DFT results

When monoclinic VPuRbS₄ (space group P2₁/m) is calculated with r²SCAN+rVV10, the energy above the ground-state hull is 58 meV per atom, the E_coh is 4.66 eV per atom, the density is 4.69 g cm⁻³ and the formation energy E_f calculated with spin–orbit coupling (SOC) is -1.543 eV per atom. When hexagonal IrRuLuBa₃O₉ (space group P6₃mc) is calculated with DFT-r2SCAN, the energy separation to the next valence band of the same spin is 0.00 eV. We ran DFT-r2SCAN on tetragonal Be₁₂Cr (space group I4/mmm) and found that its lattice vibrational free energy at 50 K is 93 meV per atom, its lattice vibrational free energy at 100 K is 93 meV per atom, its lattice vibrational free energy at 200 K is 90 meV per atom, its lattice vibrational free energy at 298 K is 82 meV per atom, its lattice vibrational free energy at 600 K is 28 meV per atom and its lattice vibrational free energy at 1000 K is -97 meV per atom. We ran r²SCANh on tetragonal InCsCl₃ (space group I4/m) (after r2SCAN+rVV10 structural relaxation) and found that its calculated minimum direct band gap is 2.73 eV. In the lab, it shows an optical gap of 3.0 eV (charge-ordered distorted double perovskite, 300 K, optical absorbance). We ran r²SCAN with HSE06 band edges on F_O in scheelite-type VLuO₄ (space group I4₁/a) and found that its N_unpaired (q = +1) is 0.00 and its N_unpaired (q = 0) is 1. We ran r²SCAN+SOC on electron carriers in tetragonal Ba₉Ge₄O (space group I4/m) (remark: The undoped crystal's own electrons and holes change the coefficient by 10 μV/K or more up to 10¹⁹ per cm³ at 600 K and up to 10²⁰ at 900 K, and the second set's often at heavier doping and lower temperature too. Those values hang on the gap, and on giving electrons and holes the same relaxation time. r2SCAN usually makes a gap too narrow. HSE06 gives these bands a gap of 0.39 eV) and found that its Seebeck coefficient (1e+18 cm⁻³ doping, 900 K) is -161 μV K⁻¹, its Seebeck coefficient (1e+19 cm⁻³ doping, 900 K) is -178 μV K⁻¹, its Seebeck coefficient (1e+20 cm⁻³ doping, 900 K) is -208 μV K⁻¹ and its Seebeck coefficient (1e+21 cm⁻³ doping, 900 K) is -85 μV K⁻¹. When La2ThH6 (space group I4/mmm) is calculated with DFT-r2SCAN, the volume is 14.6 Å³/atom. We ran DFT-r2SCAN on Co₆₅Hf₁₈Nb₁₀Ta₇ amorphous alloy (at.%) (remark: a learned potential made the glass) and found that its harmonic cV at 100 K is 0.171 J/(g K), its harmonic cV at 150 K is 0.215 J/(g K), its harmonic cV at 200 K is 0.236 J/(g K), its harmonic cV at 250 K is 0.248 J/(g K), its harmonic cV at room temperature is 0.254 J/(g K) and its harmonic cV at 400 K is 0.261 J/(g K). When interstitial P in chalcopyrite ZnSiP2 (space group I-42d) is calculated with r²SCAN with HSE06 band edges, the N_unpaired (q = +2) is 1, the N_unpaired (q = +1) is 0.00, the N_unpaired (q = 0) is 1 and the N_unpaired (q = -1) is 0.00. We ran DFT-r2SCAN on Rb2TeF6 (space group I4/m) and found that its nearest-neighbour Te–F distance is 2.07 Å and its nearest-neighbour Rb–F distance is 2.89 Å. When Mn2AgZn9 (space group P4/mmm) is calculated with DFT-r2SCAN, the minimum site-exchange energy of two unlike atoms is -0.04 eV. We ran r²SCAN with HSE06 band edges on P vacancy in BeP2 (space group C2/c) (site 4e at 0 0.07 0.25, in the growth that favours it most) (remark: further charges may be stable) and found that its defect formation enthalpy with the Fermi energy at midgap is 2.64 eV. When η-carbide-type Zn₃Ti₃O is calculated with DFT-r2SCAN, the shear modulus μ is 95.6 GPa, the elastic modulus is 236 GPa, the Poisson's ratio is 0.23, the density is 6.38 g cm⁻³, the bulk modulus B is 148 GPa and the universal anisotropy factor AU is 0.01. We ran DFT-r2SCAN on tetragonal PdCo₂Ta (space group P4/mmm) and found that its E_f is -0.14 eV per atom. When monoclinic Na₃Fr₂I₂Br₃ (space group C2/m) is calculated with DFT-HSE06, the calculated energy gap is 4.55 eV. We ran DFT-r2SCAN on LiH2PO3 (space group Pna21) and found that its elastic stiffness C11 is 71.1 GPa, its elastic stiffness C12 is 18.5 GPa, its elastic stiffness C13 is 18.0 GPa, its elastic stiffness C22 is 41.2 GPa, its elastic stiffness C23 is 22.4 GPa and its elastic stiffness C33 is 50.7 GPa. When monoclinic Pt₃TeS₂Se₃ (space group Cm) (under uniaxial strain of -1% in the [010] direction) is calculated with r²SCAN+D3(BJ), the average DOS within approximately ±0.2 eV of the Fermi level is 0.077 states/eV per atom, the strain energy is 0.776 meV per atom and the σ (uniaxial, tension positive) is -1.230 GPa. When the (110) facet of tetragonal Be₂SeTe (space group I4̄2d) (9.5 Å thick layer) is calculated with DFT-HSE06, the specific surface energy is 0.47 J m⁻². When Cu₂SiS₃(010) [Cc] covered by Bi₄Se₃(0001) [R3̄m] is calculated with r²SCAN+rVV10, the shortest film–substrate distance is 2.88 Å and the interface dipole (ID) is -0.739 eV. When monoclinic GaZnAu₃Ag (space group P2₁/m) is calculated with DFT-r2SCAN, the Ga 4s orbital occupancy per atom is 1.4, the centroid of the occupied Ga 4s PDOS (EF = 0) is -6.44 eV, the Ga 4p orbital occupancy per atom is 2.5 and the centroid of the occupied Ga 4p PDOS (EF = 0) is -4.14 eV. We ran DFT-r2SCAN on the (100) facet of monoclinic Bi₂Mn₂Ca (space group P2₁/m) (outermost layer Ca, subsurface 2 Bi, from the bulk band edges) and found that its surface electron affinity (EA) is 1.75 eV. When neutral Te_S (site 2 of 2) in orthorhombic Zn₄S₃Te (space group Amm2) (32-atom simulation cell) is calculated with DFT-HSE06, the mean outward relaxation of the nearest neighbours around the defect is 0.206 Å and the maximum host-atom displacement is 0.213 Å. When holes in HgGeSe (space group P3m1) is calculated with HSE06+SOC, the Seebeck coefficient (1e+18 cm⁻³ doping, 600 K) is -24 μV K⁻¹, the Seebeck coefficient (1e+19 cm⁻³ doping, 600 K) is 151 μV K⁻¹, the Seebeck coefficient (1e+20 cm⁻³ doping, 600 K) is 148 μV K⁻¹ and the Seebeck coefficient (1e+21 cm⁻³ doping, 600 K) is 38 μV K⁻¹. When orthorhombic Pu₂LaN₄ (space group Cmc2₁) is calculated with r²SCAN shifted to the HSE06 gap, the calculated absorption threshold measured from the band-gap energy is 0.18 eV, the photon energy hν at the 10 per micron onset of direct absorption is 1.47 eV, the direct absorption coefficient at 589 nm is 26 per μm and the ideal solar cell efficiency η (thickness L = 0.5 μm, direct absorption) is 26.3 %.